Computed values

Task: estimate the a thermal average over PBEsol's bands (fitted to HSE06's, with spin-orbit coupling) result for zinc-blende aluminum nitride.
Answer: conductivity effective mass of holes from the HSE06 band structure 1.376 m_e

Task: estimate the PBEsol result for TiCdN2 (P3m1) (remark: without LO-TO splitting).
Answer: maximum zone-center phonon frequency (no LO-TO splitting) 654 cm⁻¹

Q: What does r2SCAN give for B2SO6 (Ibam)?
A: The calculated band-gap energy is 7.4 eV.

Task: estimate the r2SCAN+U result for GaFeTeO6 (P-31c).
Answer: Fe-projected spin moment magnitude from a calculation with spin-orbit coupling 4.09 μB

Task: estimate the HSE06 result for AuLaO3(100) surface (Pbcm) (LaO2-terminated, with O beneath, from the bulk band edges).
Answer: surface ionization energy 6.0 eV

Task: estimate the HSE06 result for ZnHg2Cd2S5 (Cm).
Answer: CBM effective mass 0.13 m_e

Q: What does r2SCAN give for BaPtAl9 (P63/mmc)?
A: The density of electronic states at ε_F is 0.25 per eV per atom.

Task: estimate the HSE06 result for SnMgSr (Pnma).
Answer: calculated band-gap energy 0.0 eV

Q: What does PBEsol give for AlAg3CuTi (Amm2)?
A: The average volume per atom is 15 Å³ per atom.

Q: What does HSE06 give for ZnErAsO(001) surface (P4/nmm) (terminated by a half layer of Zn, with As beneath, from the bulk band edges) (remark: 4f levels left out)?
A: The surface ionization energy is 4.9 eV.

As measured, UNi2 (P63/mmc) has a formation enthalpy of -113.7 kJ/mol, or -0.3927 eV/atom (295 K, solution calorimetry in liquid aluminium).
Q: What does HSE06 give for UNi2 (Cmcm)?
A: The ΔE_f is -0.1 eV/atom.

Q: What does r2SCAN give for Al3Sc2Y3 (Immm)?
A: The unscreened plasma frequency is 3.01 eV, the rms band velocity at the Fermi level is 3.56 ×10⁵ m/s, the resistivity–mean free path product (ρλ) is 20.3 ×10⁻¹⁶ Ω m², the minimum plasma energy ħω_p is 2.27 eV, the highest plasma frequency ω_p in any direction is 3.63 eV and the ρλ product along the best axis is 13.8 ×10⁻¹⁶ Ω m².

Q: What does r2SCAN give for ZnNi2La (Pmmn)?
A: The density of electronic states at ε_F is 0.47 per eV per atom.

Q: What does r2SCAN give for WSm6O12 (R-3)?
A: The conduction-band density-of-states effective mass is 13 m_e, the N_c at 300 K is 1.2e+21 cm⁻³, the energy separation between the two lowest conduction bands is 0.05 eV, the effective mass of a hole (m*_h) is 3.5 m_e, the DOS effective mass m*_DOS (holes) is 11 m_e and the effective density of states in the valence band at 300 K is 9e+20 cm⁻³.

Q: What does r2SCAN give for HgMgSi2P4 (I-4)?
A: The single-crystal elastic constant C11 is 125 GPa, the single-crystal elastic constant C12 is 59.7 GPa, the single-crystal elastic constant C13 is 66.1 GPa, the single-crystal elastic constant C33 is 108 GPa, the single-crystal elastic constant C44 is 55.8 GPa and the single-crystal elastic constant C66 is 52.8 GPa.

Task: estimate the r2SCAN result for RhFeReGe (F-43m) (remark: doubtful).
Answer: ΔE_f 0.2 eV/atom